Computed values

Ca3 Cu2 Ru1 [No. 63] was studied in PET-MAD, harmonic, at constant volume, on a structure that the potential relaxed and DFT didn't, where its harmonic heat capacity at 298 K by a learned potential equals 143.4 J/(mol K).
Within r2SCAN meta-GGA, ZrNi2Ir [Pmmn] is found to have a ΔE_hull of 39 meV atom⁻¹, a cohesive energy of 6.05 eV atom⁻¹, a DOS(EF) of 0.66 per eV per atom, a band value of the electronic specific heat coefficient of 6.24 mJ/(mol K²), a crystallographic density Dx of 11.89 g/cm³ and a spin-orbit-corrected formation energy per atom of -0.520 eV atom⁻¹.
TiTaAuN [P-3m1] was studied in r²SCAN, quasi-harmonic to first order, at constant pressure, with the electrons' part, if any, where its heat capacity at constant pressure at 300 K (r2SCAN) equals 88.4 J/(mol K).
Within PET-OMAD-S (machine-learned potential), Ge1 O4 Ti1 [No. 65] is found to have a lowest zone-centre optic mode frequency (negative when imaginary) of 117.8 cm⁻¹, a mean linear expansion coefficient α at 300 K of 6.404 ppm/K, a Grüneisen γ(300 K) of 1.357, a constant-pressure heat capacity (Cp) at 300 K of 110.10 J/(mol K) and a S(298.15 K) of 94.68 J/(mol K).
Co2 Si2 U1 [No. 139] was studied in r2SCAN meta-GGA, where its cohesive energy equals 5.47 eV atom⁻¹, its DOS(EF) equals 0.55 per eV per atom, its band value of the electronic specific heat coefficient equals 6.50 mJ/(mol K²), its crystallographic density Dx equals 9.26 g/cm³ and its spin-orbit-corrected formation energy per atom equals -0.631 eV atom⁻¹.
Ba4Pt2Br [R-3m] was studied in r²SCAN+rVV10, harmonic, where its maximum phonon frequency (r2SCAN) equals 118 cm⁻¹, its vibrational contribution to the entropy at 298 K using the r²SCAN functional equals 366.8 J/(mol K) and its wavenumber of the largest-magnitude imaginary phonon at the r2SCAN level including dispersion interactions (negative by convention, 0 if none) equals 0 cm⁻¹.
Within r2SCAN meta-GGA, Cu1 O14 S2 Te2 Y2 [No. 2] is found to have a S_vib(50 K) of 32 J/(mol K), a S_vib(100 K) of 113 J/(mol K), a S_vib(200 K) of 277 J/(mol K), a S_vib(298 K) of 410 J/(mol K), a S_vib(600 K) of 706 J/(mol K) and a S_vib(1000 K) of 953 J/(mol K).
Within r2SCAN meta-GGA, Al1 Fe1 Rh1 Zr1 [No. 216] is found to have a S_vib(50 K) of 4.4 J/(mol K), a S_vib(100 K) of 25.2 J/(mol K), a S_vib(200 K) of 71.6 J/(mol K), a S_vib(298 K) of 106.4 J/(mol K), a S_vib(600 K) of 172.8 J/(mol K) and a S_vib(1000 K) of 222.8 J/(mol K).
Within r2SCAN meta-GGA, Ca2Cu4As3P [P-4m2] is found to have a ΔE_hull of 40 meV atom⁻¹, a cohesive energy of 3.75 eV atom⁻¹, a DOS(EF) of 0.32 per eV per atom, a band value of the electronic specific heat coefficient of 7.6 mJ/(mol K²) and a crystallographic density Dx of 5.71 g/cm³.
Within r2SCAN meta-GGA, Pt5 Rh1 Sc4 [No. 12] is found to have a ΔE_hull of 25 meV atom⁻¹, a cohesive energy of 6.18 eV atom⁻¹, a DOS(EF) of 0.38 per eV per atom, a band value of the electronic specific heat coefficient of 8.9 mJ/(mol K²), a crystallographic density Dx of 12.54 g/cm³ and a spin-orbit-corrected formation energy per atom of -1.158 eV atom⁻¹.
Within r2SCAN meta-GGA, Ni2 Pt1 Rh9 [No. 123] is found to have a ΔE_hull of 41 meV atom⁻¹, a cohesive energy of 5.31 eV atom⁻¹, a DOS(EF) of 1.11 per eV per atom, a band value of the electronic specific heat coefficient of 31.3 mJ/(mol K²), a crystallographic density Dx of 12.71 g/cm³ and a spin-orbit-corrected formation energy per atom of 0.014 eV atom⁻¹.
Within r2SCAN meta-GGA, SrAu2Ge2 [I4/mmm] is found to have a S_vib(50 K) of 50.5 J/(mol K), a S_vib(100 K) of 109.0 J/(mol K), a S_vib(200 K) of 186.0 J/(mol K), a S_vib(298 K) of 234.0 J/(mol K), a S_vib(600 K) of 320.0 J/(mol K) and a S_vib(1000 K) of 383.5 J/(mol K).
W5Si3-type Cr5Si3 was studied in r2SCAN meta-GGA, where its ΔE_hull equals 26 meV atom⁻¹, its cohesive energy equals 4.12 eV atom⁻¹, its DOS(EF) equals 0.53 per eV per atom, its band value of the electronic specific heat coefficient equals 10.00 mJ/(mol K²) and its crystallographic density Dx equals 5.86 g/cm³. Experimentally, it has a density of 5.864 g/cm³ (X-ray).
Within r²SCAN+rVV10, Nb3Ir2Se10 [P-1] is found to have a ΔE_hull of 102 meV atom⁻¹, a cohesive energy of 4.87 eV atom⁻¹, a DOS(EF) of 0.30 per eV per atom, a band value of the electronic specific heat coefficient of 10.5 mJ/(mol K²), a crystallographic density Dx of 7.29 g/cm³ and a spin-orbit-corrected formation energy per atom of -0.703 eV atom⁻¹.
Mn3 Pt12 Zr1 [No. 123] was studied in r2SCAN meta-GGA, where its ΔE_hull equals 5 meV atom⁻¹, its cohesive energy equals 5.89 eV atom⁻¹, its DOS(EF) equals 0.68 per eV per atom, its band value of the electronic specific heat coefficient equals 25.8 mJ/(mol K²), its crystallographic density Dx equals 17.62 g/cm³ and its spin-orbit-corrected formation energy per atom equals -0.641 eV atom⁻¹.
Within r2SCAN meta-GGA, C1 In1 Y3 [No. 221] is found to have a ΔE_hull of 0.0 meV atom⁻¹, a cohesive energy of 5.17 eV atom⁻¹, a DOS(EF) of 0.07 per eV per atom, a band value of the electronic specific heat coefficient of 0.80 mJ/(mol K²) and a crystallographic density Dx of 5.49 g/cm³.
Within r2SCAN meta-GGA, Ti4GeSi [P4/mcc] is found to have a ΔE_hull of 44 meV atom⁻¹, a cohesive energy of 5.21 eV atom⁻¹, a DOS(EF) of 0.43 per eV per atom, a band value of the electronic specific heat coefficient of 6.12 mJ/(mol K²) and a crystallographic density Dx of 5.12 g/cm³.
Within PBEsol+DMFT, Al5 Nb1 W2 [No. 139] (cell parameters taken from Ti2NbAl5) is found to have a Sommerfeld parameter γ of 11.568 mJ/(mol K²).
Within r2SCAN meta-GGA, rock-salt niobium monocarbide (NbC) [No. 225] is found to have a mean atomic volume Vat (T = 300 K) of 11.36 Å³/atom, a ρ(300 K) of 7.67 g/cm³, a static bulk modulus of 311 GPa, an incompressibility at 0 K of 305 GPa, an incompressibility at 300 K of 301 GPa and an isobaric heat capacity at 300 K of 38.4 J/(mol K). Measurements on it find a volume of 11.16 Å³/atom (diffraction), a density of 7.788 g/cm³, a bulk modulus of 296 GPa and a heat capacity of 8.88 cal/(mol K) (298 K).
Within r2SCAN meta-GGA, Ge1 S3 Y4 [No. 139] is found to have a ΔE_hull of 0.0 meV atom⁻¹, a cohesive energy of 5.69 eV atom⁻¹, a DOS(EF) of 0.31 per eV per atom, a band value of the electronic specific heat coefficient of 5.76 mJ/(mol K²) and a crystallographic density Dx of 4.88 g/cm³.
Fe1 Te3 [No. 11] was studied in PBEsol+DMFT, where its Sommerfeld parameter γ equals 12.036 mJ/(mol K²).
Al4 Mn1 Rh3 [No. 123] was studied in PBEsol+DMFT, where its Sommerfeld parameter γ equals 52.376 mJ/(mol K²).
Within r2SCAN meta-GGA, Ga2 In5 Mg5 [No. 12] is found to have a ΔE_hull of 62 meV atom⁻¹, a cohesive energy of 2.26 eV atom⁻¹, a DOS(EF) of 0.38 per eV per atom, a band value of the electronic specific heat coefficient of 10.7 mJ/(mol K²) and a crystallographic density Dx of 5.24 g/cm³.
HfV2N3 [P-6m2] was studied in PBEsol+DMFT, where its Sommerfeld parameter γ equals 5.394 mJ/(mol K²).
AuSn was studied in r2SCAN meta-GGA, where its relative formation volume ΔVf/V_elements equals 2.07 %, its ΔfH equals -37.2 kJ/mol, its energy relative to competing phases equals -12.4 kJ/mol, its Young modulus equals 65.2 GPa, its bulk modulus (K) equals 85 GPa and its elastic shear modulus equals 24 GPa.
Within r2SCAN meta-GGA, BaLaSn [I4/mmm] is found to have a ΔE_hull of 30 meV atom⁻¹, a cohesive energy of 3.80 eV atom⁻¹, a DOS(EF) of 0.50 per eV per atom, a band value of the electronic specific heat coefficient of 3.51 mJ/(mol K²), a crystallographic density Dx of 5.41 g/cm³ and a spin-orbit-corrected formation energy per atom of -0.727 eV atom⁻¹.
Within r2SCAN meta-GGA, Bi1 Ca1 Mg1 O4 [No. 74] is found to have a ΔE_hull of 141 meV atom⁻¹, a cohesive energy of 4.64 eV atom⁻¹, a DOS(EF) of 0.23 per eV per atom, a band value of the electronic specific heat coefficient of 3.85 mJ/(mol K²), a crystallographic density Dx of 5.57 g/cm³ and a spin-orbit-corrected formation energy per atom of -2.079 eV atom⁻¹.
Al1 Ga4 Zn3 [No. 166] was studied in r2SCAN meta-GGA, where its ΔE_hull equals 180 meV atom⁻¹, its cohesive energy equals 2.24 eV atom⁻¹, its DOS(EF) equals 0.33 per eV per atom, its band value of the electronic specific heat coefficient equals 6.24 mJ/(mol K²) and its crystallographic density Dx equals 5.99 g/cm³.
cesium trivanadate (CsV3O8) [No. 11] was studied in r2SCAN meta-GGA, where its S_vib(50 K) equals 30 J/(mol K), its S_vib(100 K) equals 78 J/(mol K), its S_vib(200 K) equals 173 J/(mol K), its S_vib(298 K) equals 252 J/(mol K), its S_vib(600 K) equals 425 J/(mol K) and its S_vib(1000 K) equals 568 J/(mol K).
Ag2 Ba1 P2 Sr1 [No. 164] was studied in GGA-PBEsol, where its S(298.15 K) equals 232.56 J/(mol K).
Within r²SCAN+U, Sr2NiCoO6 [I4/mmm] is found to have a ΔE_hull of 107 meV atom⁻¹, a DOS(EF) of 0.37 per eV per atom, a band value of the electronic specific heat coefficient of 8.7 mJ/(mol K²) and a crystallographic density Dx of 5.76 g/cm³.
Within r²SCAN+U, Cr1 O6 Ta1 Ti1 [No. 102] is found to have a S_vib(50 K) of 9.0 J/(mol K), a S_vib(100 K) of 31.5 J/(mol K), a S_vib(200 K) of 92.7 J/(mol K), a S_vib(298 K) of 151.2 J/(mol K), a S_vib(600 K) of 282.6 J/(mol K) and a S_vib(1000 K) of 391.5 J/(mol K).